Simulation summary

Crystal & Space group & Case & Theory & Volume [Å³/atom] & measured \\
\hline
MgAs2O6 & P63/mcm & - & r²SCAN & 10 & - \\
Ti₂Cu₄Ni₂B & I4/mmm & - & r²SCAN & 12 & - \\
Sr₃PtN₂S₂ & Cm & - & r²SCAN & 26 & - \\
CaMg₂ZnN & P4/mmm & - & GGA-PBEsol & 18 & - \\
Sr₂NiRuO₆ & P4/mnc & - & r2SCAN+U & 12 & - \\
ZnZr₈N₄ & I4/m & - & r²SCAN & 16 & - \\
Sr₂La₂O₂S₃ & C2/m & - & GGA-PBEsol & 25 & - \\
Al₂CO & R3̄m & - & r2SCAN50 & 10 & - \\
W₃S₁₁ & P2₁/m & - & r2SCAN+rVV10 & 24 & - \\
Rb₃La₂AcTe₆ & C2/m & - & r2SCAN+rVV10 & 41 & - \\
YTi₆Sn₄ & R3̄m & - & r²SCAN & 20 & - \\
Hf₄Te₃Se & C2 & - & mBEEF & 22 & - \\
rhombohedral As₂Te₃ & - & spin-restricted & r²SCAN & 30 & As2Te3 (C2/m): volume 28.25 Å³/atom (diffraction) \\
GeSi₅ & Cmc2₁ & - & GGA-PBEsol & 22 & - \\
NaBrF₂ & R3̄m & at 5 gigapascals & HSE & 16 & - \\
YCuPb & P6₃/mmc & - & HSE12s+SOC & 23 & - \\